Computed values

Q: What does DFT (r2SCAN) give for Sc5Rh4Sn [#123]?
A: The permittivity at 633 nm (ε1) is -3.6 and the permittivity at 633 nm (ε2) is 15.

Task: estimate the r²SCAN+rVV10 with HSE06 band edges result for a silver (001)/M′-fergusonite-type yttrium tantalate (−111) stack.
Answer: electron barrier 1.69 eV

Experiment gives ZrB12 (Fm-3m) a C44 of 265 GPa (low-temperature measurement).
Q: What does hybrid DFT (HSE06) give for ZrB12 [Fm-3m]?
A: The elastic constant C33 is 460 GPa, the elastic constant C44 is 271 GPa and the elastic constant C66 is 271 GPa.

Q: What does rev-vdW-DF2 give for V_Se^× (site 1 of 4) in a sheet of Sn3GeS4Se4 (36-atom cell)?
A: The electron affinity is 5.31 eV.

Task: estimate the r²SCAN+rVV10 result for CuAlBr4 [#112].
Answer: electron density of states mass 0.32 m_e, effective density of conduction states at 300 K 4.6e+18 per cm³, distance to the next conduction band 1.15 eV, hole mass 5.0 m_e, hole density of states mass 3.8 m_e and effective density of valence states at 300 K 1.9e+20 per cm³

Task: estimate the DFT (r2SCAN) result for K2PtH4 [P42/mnm].
Answer: mean Bader basin volume (K) 22.4 Å³, mean Bader basin volume (Pt) 31.3 Å³ and mean Bader basin volume (H) 11.2 Å³

Q: What does r²SCAN with HSE06 band edges give for Mg_Ga in inverse spinel MgGa2O4 [#74] (site 4a at 0 0 0) (remark: further charges may be stable)?
A: The transition level above valence band (0/-1) is 1.39 eV and the transition level below conduction band (0/-1) is 3.16 eV.

Task: estimate the DFT (r2SCAN) result for LaAuIn [P-62m].
Answer: resistivity at 300 K (a) 66 μΩ cm and resistivity at 300 K (c) 29 μΩ cm